Calculated properties

We ran r2SCAN on CrSi2-type NbGe₂ and found that its energy above hull is 0.0 meV/atom, its cohesive energy is 5.06 eV/atom, its states at Fermi level is 0.47 per eV per atom, its unenhanced Sommerfeld coefficient is 3.33 mJ/(mol K²) and its density is 8.15 g/cm³. Experimentally, it has a Sommerfeld coefficient of 7.35 mJ/(mol K²) (by heat capacity, on a single crystal) and a density of 8.295 g/cm³ (CrSi2 type, X-ray density).

When the manganese aluminum silicide Mn₂AlSi (I4/mmm) is calculated with r2SCAN, the energy above hull is 33 meV/atom, the cohesive energy is 3.99 eV/atom, the states at Fermi level is 0.62 per eV per atom, the unenhanced Sommerfeld coefficient is 5.84 mJ/(mol K²) and the density is 5.32 g/cm³.

When the platinum copper silicide Pt₆Cu₅Si (Immm) is calculated with r2SCAN, the energy above hull is 0.0 meV/atom, the cohesive energy is 5.18 eV/atom, the states at Fermi level is 0.35 per eV per atom, the unenhanced Sommerfeld coefficient is 10.0 mJ/(mol K²), the density is 15.61 g/cm³ and the formation energy with spin-orbit coupling is -0.307 eV/atom.

When the zirconium manganese phosphide ZrMnP (P2₁/m) is calculated with r2SCAN, the energy above hull is 13 meV/atom, the cohesive energy is 5.19 eV/atom, the states at Fermi level is 0.46 per eV per atom, the unenhanced Sommerfeld coefficient is 3.24 mJ/(mol K²) and the density is 6.53 g/cm³.

We ran r2SCAN on intermetallic La₂IrZn₁₆ (R3m) and found that its energy above hull is 10 meV/atom, its cohesive energy is 2.35 eV/atom, its states at Fermi level is 0.42 per eV per atom, its unenhanced Sommerfeld coefficient is 18.6 mJ/(mol K²), its density is 8.16 g/cm³ and its formation energy with spin-orbit coupling is -0.316 eV/atom.

When La2Pd4Ga5 (Fmmm) is calculated with r2SCAN, the energy above hull is 42 meV/atom, the cohesive energy is 4.30 eV/atom, the states at Fermi level is 0.34 per eV per atom, the unenhanced Sommerfeld coefficient is 8.7 mJ/(mol K²) and the density is 8.25 g/cm³.

When Bi1 C1 Ge1 Y4 (Cmcm) is calculated with r2SCAN, the energy above hull is 30 meV/atom, the cohesive energy is 5.12 eV/atom, the states at Fermi level is 0.55 per eV per atom, the unenhanced Sommerfeld coefficient is 9.03 mJ/(mol K²), the density is 6.10 g/cm³ and the formation energy with spin-orbit coupling is -0.790 eV/atom.

We ran r2SCAN on Zr3NbPd12 (P4/mmm) and found that its energy above hull is 62 meV/atom, its cohesive energy is 5.23 eV/atom, its states at Fermi level is 0.39 per eV per atom, its unenhanced Sommerfeld coefficient is 14.7 mJ/(mol K²) and its density is 10.76 g/cm³.

When the cesium rubidium barium iodide Cs₃Rb₂BaI₆ (C2/m) is calculated with r2SCAN+rVV10, the energy above hull is 61 meV/atom, the cohesive energy is 2.92 eV/atom, the states at Fermi level is 0.39 per eV per atom, the unenhanced Sommerfeld coefficient is 11.0 mJ/(mol K²), the density is 4.00 g/cm³ and the formation energy with spin-orbit coupling is -1.662 eV/atom.

When intermetallic LaCoGa₂ (Cmcm) is calculated with r2SCAN, the energy above hull is 162 meV/atom, the cohesive energy is 4.04 eV/atom, the states at Fermi level is 0.61 per eV per atom, the unenhanced Sommerfeld coefficient is 5.80 mJ/(mol K²) and the density is 7.48 g/cm³.

We ran r2SCAN on the niobium nickel sulfide Nb₂NiS₅ (C2/m) and found that its energy above hull is 45 meV/atom, its cohesive energy is 5.06 eV/atom, its states at Fermi level is 0.36 per eV per atom, its unenhanced Sommerfeld coefficient is 6.72 mJ/(mol K²) and its density is 4.60 g/cm³.

When the calcium ruthenium oxide Ca₂RuO₄ (Cmce) is calculated with r2SCAN, the energy above hull is 29 meV/atom, the cohesive energy is 5.49 eV/atom, the states at Fermi level is 0.18 per eV per atom, the unenhanced Sommerfeld coefficient is 2.94 mJ/(mol K²) and the density is 4.68 g/cm³.

When intermetallic CaY₂Al (Immm) is calculated with r2SCAN, the energy above hull is 113 meV/atom, the cohesive energy is 3.62 eV/atom, the states at Fermi level is 0.57 per eV per atom, the unenhanced Sommerfeld coefficient is 5.40 mJ/(mol K²) and the density is 3.40 g/cm³.

We ran r2SCAN+rVV10 on CaHfSe3 (P63/mmc) and found that its energy above hull is 359 meV/atom, its cohesive energy is 4.90 eV/atom, its states at Fermi level is 0.05 per eV per atom, its unenhanced Sommerfeld coefficient is 0.55 mJ/(mol K²), its density is 5.76 g/cm³ and its formation energy with spin-orbit coupling is -1.503 eV/atom.

We ran r2SCAN on intermetallic AuSn (I4/mmm) and found that its energy above hull is 93 meV/atom, its cohesive energy is 3.38 eV/atom, its states at Fermi level is 0.45 per eV per atom, its unenhanced Sommerfeld coefficient is 2.12 mJ/(mol K²), its density is 11.16 g/cm³ and its formation energy with spin-orbit coupling is -0.038 eV/atom. Measurements on AuSn (P63/mmc) find a formation enthalpy of -30.51 kJ/mol (273 K, liquid-metal solution calorimetry). Measurements on AuSn (δ, NiAs type, P63/mmc) find a density of 11.74 g/cm³.

When intermetallic BaCa₂Ag₄ (Immm) is calculated with r2SCAN, the energy above hull is 17 meV/atom, the cohesive energy is 2.81 eV/atom, the states at Fermi level is 0.43 per eV per atom, the unenhanced Sommerfeld coefficient is 7.14 mJ/(mol K²) and the density is 5.49 g/cm³.

When intermetallic TiMo₁₁ (Cmmm) is calculated with r2SCAN, the energy above hull is 0.0 meV/atom, the cohesive energy is 5.62 eV/atom, the states at Fermi level is 0.52 per eV per atom, the unenhanced Sommerfeld coefficient is 14.8 mJ/(mol K²) and the density is 9.77 g/cm³.

When intermetallic ZnGa₃ (P4/mmm) is calculated with r2SCAN, the energy above hull is 149 meV/atom, the cohesive energy is 2.35 eV/atom, the states at Fermi level is 0.37 per eV per atom, the unenhanced Sommerfeld coefficient is 3.52 mJ/(mol K²) and the density is 6.55 g/cm³.

When intermetallic HfMn₂Pt₉ (P4/mmm) is calculated with r2SCAN, the energy above hull is 8 meV/atom, the cohesive energy is 6.06 eV/atom, the states at Fermi level is 0.73 per eV per atom, the unenhanced Sommerfeld coefficient is 20.8 mJ/(mol K²), the density is 18.43 g/cm³ and the formation energy with spin-orbit coupling is -0.703 eV/atom.

We ran r2SCAN on the lanthanum iridium gallium antimonide La₂Ir₄GaSb₃ (P-4m2) and found that its energy above hull is 21 meV/atom, its cohesive energy is 5.47 eV/atom, its states at Fermi level is 0.54 per eV per atom, its unenhanced Sommerfeld coefficient is 12.8 mJ/(mol K²), its density is 11.72 g/cm³ and its formation energy with spin-orbit coupling is -0.766 eV/atom.

When intermetallic ScPd₁₄Ga (P4/mmm) is calculated with r2SCAN, the energy above hull is 28 meV/atom, the cohesive energy is 4.36 eV/atom, the states at Fermi level is 0.95 per eV per atom, the unenhanced Sommerfeld coefficient is 35.7 mJ/(mol K²) and the density is 11.07 g/cm³.

We ran r2SCAN on LaMgPt2Si2 (P-3m1) and found that its energy above hull is 27 meV/atom, its cohesive energy is 5.41 eV/atom, its states at Fermi level is 0.44 per eV per atom, its unenhanced Sommerfeld coefficient is 6.30 mJ/(mol K²), its density is 9.00 g/cm³ and its formation energy with spin-orbit coupling is -1.008 eV/atom.

When cubic Laves phase YAl₂ is calculated with r2SCAN, the energy above hull is 0.0 meV/atom, the cohesive energy is 4.35 eV/atom, the states at Fermi level is 0.60 per eV per atom, the unenhanced Sommerfeld coefficient is 4.23 mJ/(mol K²) and the density is 3.92 g/cm³. When YAl2 (Fd-3m) is measured, the Sommerfeld coefficient is 5.46 mJ/(mol K²) and the density is 3.933 g/cm³ (X-ray density).

We ran r2SCAN+rVV10 on intermetallic La₅CuBi₃ (P6₃/mcm) and found that its energy above hull is 29 meV/atom, its cohesive energy is 4.56 eV/atom, its states at Fermi level is 0.79 per eV per atom, its unenhanced Sommerfeld coefficient is 16.83 mJ/(mol K²), its density is 8.22 g/cm³ and its formation energy with spin-orbit coupling is -0.884 eV/atom.

When intermetallic Rh₃InAl₂ (P4/mmm) is calculated with r2SCAN, the energy above hull is 12 meV/atom, the cohesive energy is 5.25 eV/atom, the states at Fermi level is 0.28 per eV per atom, the unenhanced Sommerfeld coefficient is 4.02 mJ/(mol K²) and the density is 9.23 g/cm³.

We ran r2SCAN on Mg7Ga5 (C2/m) and found that its energy above hull is 104 meV/atom, its cohesive energy is 2.24 eV/atom, its states at Fermi level is 0.36 per eV per atom, its unenhanced Sommerfeld coefficient is 10.1 mJ/(mol K²) and its density is 3.65 g/cm³.

When the copper silicide Cu₂Si (C2/m) is calculated with r2SCAN, the energy above hull is 117 meV/atom, the cohesive energy is 4.10 eV/atom, the states at Fermi level is 0.27 per eV per atom, the unenhanced Sommerfeld coefficient is 1.89 mJ/(mol K²) and the density is 7.04 g/cm³.

We ran r2SCAN on Rh2PdSn (P4/mmm) and found that its energy above hull is 78 meV/atom, its cohesive energy is 4.84 eV/atom, its states at Fermi level is 0.87 per eV per atom, its unenhanced Sommerfeld coefficient is 8.20 mJ/(mol K²), its density is 11.63 g/cm³ and its formation energy with spin-orbit coupling is -0.277 eV/atom.

We ran r2SCAN on intermetallic Sc₂CoZn (P4/mmm) and found that its energy above hull is 0.0 meV/atom, its cohesive energy is 3.94 eV/atom, its states at Fermi level is 0.51 per eV per atom, its unenhanced Sommerfeld coefficient is 4.84 mJ/(mol K²) and its density is 5.19 g/cm³.

When CaLaNi8B2 (P6/mmm) is calculated with r2SCAN, the energy above hull is 0.0 meV/atom, the cohesive energy is 5.01 eV/atom, the states at Fermi level is 0.30 per eV per atom, the unenhanced Sommerfeld coefficient is 8.4 mJ/(mol K²) and the density is 7.45 g/cm³.

We ran r2SCAN on intermetallic TiNiGa (P-62m) and found that its energy above hull is 0.0 meV/atom, its cohesive energy is 4.64 eV/atom, its states at Fermi level is 0.44 per eV per atom, its unenhanced Sommerfeld coefficient is 3.15 mJ/(mol K²) and its density is 7.16 g/cm³.

We ran r2SCAN on the yttrium iridium silicide Y₂IrSi₃ (Fmmm) and found that its energy above hull is 0.0 meV/atom, its cohesive energy is 5.90 eV/atom, its states at Fermi level is 0.26 per eV per atom, its unenhanced Sommerfeld coefficient is 3.72 mJ/(mol K²), its density is 6.49 g/cm³ and its formation energy with spin-orbit coupling is -0.998 eV/atom.